DFT results

compound; symmetry; system; functional; remark; result; expt.
monoclinic Ba3B2C4N4; C2/m; -; r2SCAN+rVV10; -; "volumetric mass density 3.68 g/cm3; signed distance to the hull of all other phases (positive above) 412 meV per atom; cohesive energy per atom 5.81 eV atom⁻¹"; -
trigonal Cu6SeTe5; P3m1; at 1.5 GPa; DFT (PBE); -; DOS within ~0.4 eV of E_F 0.363 states/eV per atom; -
In3AlP3As; R3m; neutral P vacancy, 32-atom cell; r2SCAN+D3(BJ); doubtful; total spin moment per cell 0.927 μB; -
monoclinic NaFeCoAs2; P2_1/m; -; DFT (PBE); -; "volumetric mass density 5.11 g/cm3; signed distance to the hull of all other phases (positive above) 33 meV per atom; cohesive energy per atom 3.67 eV atom⁻¹; total density of states (TDOS) at E_F 0.45 per eV per atom"; -
antifluorite Na2S; -; ε_biax = +1% in the (001) plane; GLLB-SC; -; calculated direct gap E_g,dir 5.625 eV; -
L12 Ni3Sn; Pm-3m; -; DFT (PBE); -; current spin polarization (I_maj − I_min)/(I_maj + I_min) 0.0 %; -
tetragonal PdO; -; at 5 GPa; DFT (PBEsol); without LO-TO splitting; highest Γ-point phonon frequency 628 cm^-1; PdO (P42/mmc) at ambient pressure: highest zone-centre phonon = 651 cm⁻¹ (single crystal, polarized Raman scattering)
RuRh; P-3m1; -; DFT (r2SCAN); -; cell volume per atom 13.6 Å³/atom; -
L12 ScPt3; -; -; DFT (PBEsol); -; "lattice parameter along the a axis 3.951 Å; volumetric mass density 16.96 g/cm3; average nearest-neighbor distance 2.794 Å"; a = 3.958 Å (ordered Cu3Au type)
orthorhombic GaOCl; Pca2_1; -; r2SCAN+rVV10; -; "stabilisation energy of the self-trapped hole relative to the delocalised hole 0.70 eV; ε_STH − ε_VBM 1.99 eV"; -
BaIn2P; P4/nmm; -; DFT (r2SCAN); -; cell volume per atom 31.9 Å³/atom; -
galena (PbS); Fm-3m; initial structure: rock salt; PET-OMAD-S (machine-learned potential); -; B_0 53 GPa; bulk modulus = 62 GPa (cubic, polycrystal, 293 K)